First-principles data

Hg2Pd6PtTl (Cmmm) by r2SCAN → modulus of elasticity in shear 40 GPa, elastic modulus (E) 110 GPa
AcKO6Sn2 (Cm) by r2SCAN → cell volume per atom 13.6 A^3/atom
Ba2AuO3 (C2/m) by r2SCAN → mass density 7.67 g/cm3, energy relative to competing phases 24 meV per atom, cohesive energy (E_coh) 4.74 eV per atom
NiSeO3·H2O (Ama2) by r²SCAN+U → cell volume per atom 11.2 A^3/atom
F2Hg (P4_2/mnm) by PBEsol (remark: doubtful) → low-frequency dielectric constant 7.1
α-W by PBE → cell volume per atom 16.1 A^3/atom; vs experimental value: volume = 15.85 Å³/atom (diffraction)
AsBaNa (P6_3mc) by r²SCAN+rVV10 (remark: the crystal is unstable) → energy liberated on incorporation of O2 7.93 eV per molecule
Al2CrFeO6 (Pc) by r²SCAN+U → E_f -2.69 eV per atom
LaAlGe (I41md) by revPBE → cell volume per atom 24.2 A^3/atom; vs experimental value: volume = 23.23 Å³/atom (diffraction)
H3NaSSe (Pmc2_1) by a fit to the RPA's screening (on r²SCAN's bands) → range-separation parameter 1.12 Å⁻¹
Be (P6_3/mmc), at 6 GPa by r²SCAN+D4 → cell volume per atom 7.5 A^3/atom; vs experimental value: Be (P63/mmc) at ambient pressure: volume = 8.11 Å³/atom (diffraction)
ThNi3Zn2 (Cmmm) by r2SCAN → mass density 9.97 g/cm3, cohesive energy (E_coh) 4.19 eV per atom, total DOS at the Fermi energy 0.69 per eV per atom
KAsF6 (R-3) by HSE06 → computed Eg^dir 8.15 eV
Cr2O9Ra3W (R-3m) by r²SCAN+U+rVV10 → E_f -2.71 eV per atom
LaO2Rb (R-3m) by r2SCAN → mass density 5.34 g/cm3, energy relative to competing phases -105 meV per atom
hexagonal Gd2O3(0001) surface (P-3m1), 17.5 Å film by HSE06 → surface ionization potential (IP) 6.95 eV